Computed values

With hybrid DFT (HSE06), we obtain for CeRbSe4 [P4/nbm, no. 125] a calculated VBM–CBM gap of 1.54 eV. With HSE06 + SOC, we obtain for conduction-band electrons in K2P2Pd [Cmcm, no. 63] an absolute Seebeck coefficient S(T = 900 K) at doping level N = 1e+18 cm⁻³ of -816 μV K⁻¹, an absolute Seebeck coefficient S(T = 900 K) at doping level N = 1e+19 cm⁻³ of -618 μV K⁻¹, an absolute Seebeck coefficient S(T = 900 K) at doping level N = 1e+20 cm⁻³ of -420 μV K⁻¹ and an absolute Seebeck coefficient S(T = 900 K) at doping level N = 1e+21 cm⁻³ of -222 μV K⁻¹. With DFT (r2SCAN), we obtain for DyZn12 [I4/mmm, no. 139] a bare plasma frequency ω_pl of 5.91 eV, a root-mean-square Fermi velocity of 10.9 ×10⁵ m/s, a ρ_0 × λ of 15.9 ×10⁻¹⁶ Ω m², a minimum plasma frequency of 5.17 eV, a maximum Drude plasma frequency of 7.18 eV and a ρ_0λ along the best axis of 11.1 ×10⁻¹⁶ Ω m². With DFT (r2SCAN), we obtain for Ag4Au5Zn [P2/m, no. 10] a shortest bond length from Ag to its first coordination sphere of 2.849 angstrom and a d_max from Ag to its first coordination shell of 3.108 angstrom. With DFT (r2SCAN), we obtain for GeLa2Sn5 [I4mm, no. 107] a real part of the relative permittivity at 633 nm of -11 and an absorptive part ε_2 of the complex permittivity for 633 nm light of 25. With r²SCAN+rVV10, we obtain for AlInSb2 [R3m, no. 160] an rms displacement of In along c at 298 K of 0.118 angstrom, an rms vibrational amplitude of indium in a direction perpendicular to c at 298 K of 0.124 angstrom, an rms displacement of Al along c at 298 K of 0.112 angstrom, an rms vibrational amplitude of aluminum in a direction perpendicular to c at 298 K of 0.111 angstrom, an rms displacement of Sb along c at 298 K of 0.107 angstrom and an rms vibrational amplitude of antimony in a direction perpendicular to c at 298 K of 0.109 angstrom. With r²SCAN+rVV10, we obtain for Au2Te4Tl2U [C2/m, no. 12] a modulus of the U atomic spin moment with SO coupling of 2.07 μB. Calculations on the Ta(100)–monolayer GaSe interface with r²SCAN+rVV10 (remark: the sheet didn't stay whole) yield an ideal work of separation (unrelaxed) of 5.391 J/m^2, a monolayer–substrate separation of 1.606 angstrom, a contact work function of 3.987 eV and a vacuum level shift on adding the 2D layer of 1.148 eV. Calculations on Zn_Cu in stannite Cu2GeS4Zn [I-42m, no. 121] (in the growth that favours it most) with r²SCAN with HSE06 band edges (remark: further charges may be stable) yield a formation energy with the Fermi level at midgap of 0.59 eV. Calculations on Ba3Mn2S6 [I4/mmm, no. 139] with PET-OMat-S (machine-learned potential) yield an enthalpy of formation of -1.42 eV atom⁻¹. With DD-RSH-CAM, we obtain for FIrS [P3m1, no. 156] a calculated minimum direct band gap of 3.471 eV. Calculations on CdI2-type I2Mn with hybrid DFT (HSE06) yield a calculated E_g^dir of 3.52 eV and a calculated band gap in the presence of spin-orbit coupling of 2.95 eV. In the lab, I2Mn (P-3m1) shows a band gap of 4.4 eV (film, 1 layer, scanning tunnelling microscopy and spectroscopy). With r²SCAN with hybrid band edges, we obtain for a film of amorphous Zr0.8Sc0.2O1.16N0.5 on GaN (remark: a learned potential made the glass) a valence band lineup (GaN measured from Zr0.8Sc0.2O1.16N0.5) of 0.045 eV. With r²SCAN + SOC, we obtain for CuInMn4Se8 [F-43m, no. 216] a Cu orbital moment for magnetization along the a axis of 0.011 μB and a Mn orbital moment for magnetization along the a axis of 0.015 μB. With r²SCAN+U, we obtain for CoO8RbRu2 [C2/m, no. 12] an enthalpy of formation of -1.17 eV atom⁻¹. With hybrid DFT (HSE06), we obtain for O6PbTa2 [C2/c, no. 15] a calculated E_g^dir of 4.45 eV and a calculated band gap in the presence of spin-orbit coupling of 4.38 eV. Calculations on MoNb2Se [P4/nmm, no. 129] with isotropic Eliashberg theory in PBEsol yield a superconducting T_c within the isotropic approximation to Eliashberg theory of 6.9 K. Calculations on Mg2Zr2Pd3 [R3m] with DFT (r2SCAN) yield a ρλ along the worst axis of 34.6 ×10⁻¹⁶ Ω m². Calculations on v_S[0] in BiIn2S4 [P4/nnc, no. 126] (S-rich) with r²SCAN+rVV10 yield an unrelaxed E_form of 2.87 eV and a change in total magnetization of 0.0 μB. With RPBE, we obtain for a (11-26)-oriented surface of Cd2InPt [P6_3/mmc, no. 194] an electron work function of 3.87 eV. Calculations on BrO4Y3 [P4/mmm, no. 123] with hybrid DFT (HSE06) yield an average volume per atom of 17.3 Å^3/atom. With DFT (r2SCAN), we obtain for Au7Ca2Sn [P-4m2, no. 115] a ρλ along the worst axis of 19.7 ×10⁻¹⁶ Ω m². With DFT (r2SCAN), we obtain for Ti6NiGe2 [P-62m] a magnitude of the Ge quadrupole coupling constant of 41.4 MHz and a max. NQR freq. (Ge) of 6.91 MHz. With r²SCAN+U+rVV10, we obtain for BaCl8MnSr2 [P2/m, no. 10] an energy above the ground-state hull of 98 meV atom⁻¹ and a crystallographic density D_x of 3.00 g/cm^3. With PET-MAD-S 1.6 (machine-learned potential), we obtain for v_As[0] (site 1 of 2) in As6La5Y [C2/m, no. 12] (36-atom cell, from the pure elements) an energy of formation of 3.34 eV. With DFT (r2SCAN), we obtain for GaHZr [Pnma, no. 62] a bare conduction-electron plasma energy E_p of 2.95 eV, a smallest principal value of unscreened ħω_p of 2.52 eV, a lowest-energy plasmon of 16.63 eV, a solar absorptance of an opaque sample of 45 %, a T_vis of a 10 nm film of 23 % and a width of the hyperbolic region of 0.00 eV. Calculations on BCaO5Ru [C2/c, no. 15] with DFT (r2SCAN) yield a net spin moment of 0.00 Bohr magnetons per atom. Calculations on W2MoSe2S4 [P3m1] with hybrid DFT (HSE06) yield an electronic dielectric constant of 10.6, a refr. index of 3.25, a birefringence δ of 1.448, an optical reflectivity at photon energies below E_g of 0.280 and an electronic polarizability α_e of 31.9 Å³ per formula unit. With r²SCAN+D3(BJ), we obtain for Ag2CuK2PdS4 [Cm, no. 8] (on the lattice of K2Na2CuPdS4) (remark: doubtful: a control may not isolate what it is meant to, or may not be quite as described) a DOS within ~0.2 eV of E_F of 0.229 states/eV per atom. Calculations on Ir6MgZr5 [Immm, no. 71] with DFT (r2SCAN) yield an absorptive part of the interband relative permittivity at 0.5 eV of 47, an absorptive part of the interband relative permittivity at 0.75 eV of 40, an absorptive part of the interband relative permittivity at 1 eV of 32, an absorptive part of the interband relative permittivity at 1.25 eV of 27, an absorptive part of the interband relative permittivity at 1.5 eV of 27 and an absorptive part of the interband relative permittivity at 2 eV of 21. Calculations on CaMgO6Ti2 [C2/c, no. 15] with DFT (r2SCAN) yield a principal EFG component V_zz at the Ca site of 3.82 ×10²¹ V/m², a Ca-site field-gradient asymmetry parameter of 0.40, a magnitude of the Ca quadrupole coupling constant of 3.77 MHz, a max. NQR freq. (Ca) of 0.795 MHz, a principal EFG component V_zz at the Mg site of -2.36 ×10²¹ V/m² and a Mg-site field-gradient asymmetry parameter of 0.05. Calculations on Cl on Se's site in 2H-WSe2 [P63/mmc] with r²SCAN+rVV10 with HSE06 band edges yield a (+/0) defect level above the top of the valence band of 1.21 eV and a donor ionization energy (+/0) of 0.29 eV.